Simulation summary

We ran r²SCAN on GdOSbZn [P4/nmm] and found that its T_MFA is 13 K, its Weiss constant θ is -30 K, its spin-wave bandwidth is 0.99 meV and its largest spin-wave velocity is 0.24 km/s.
Experimentally, AgCrS2 (R3m) has a Curie-Weiss temperature of -55 K. We ran r²SCAN on AgCrS₂ [R3m] and found that its T_MFA is 114 K, its Weiss constant θ is 114 K and its spin-wave bandwidth is 35 meV.